| Compound | Space group | System | Functional | Remark | Result | expt. |
|---|---|---|---|---|---|---|
| Zr5Ge2.25Ir0.75 | P63/mcm | random alloy | r2SCAN | - | energy of mixing 48.5 meV atom⁻¹; symmetric Margules parameter W 0.690 eV per shared site; density ρ 7.96 g cm⁻³; deviation from Vegard's law, (V − V_Vegard)/V_Vegard 0.9 % | - |
| Mg2Sr2Sb3 | C2/m | temperature: 600 K | r²SCAN+rVV10 | - | frequency at which the normalised accumulated lattice thermal conductivity reaches 50% 44 1/cm; frequency at which the normalised accumulated lattice thermal conductivity reaches 90% 90 1/cm | - |
| largely disordered BeTi/a-Al2O3, with 2 O/nm² at the interface | - | - | r²SCAN with HSE06 band edges | a learned potential made the glass; doubtful | barrier height ΦBp 4.736 eV | - |
| Au2Sc | I4/mmm | - | BEEF-vdW | - | formation enthalpy -0.77 eV per atom | formation enthalpy -250.2 kJ/mol, or -0.8644 eV/atom (high-temperature direct synthesis calorimetry) |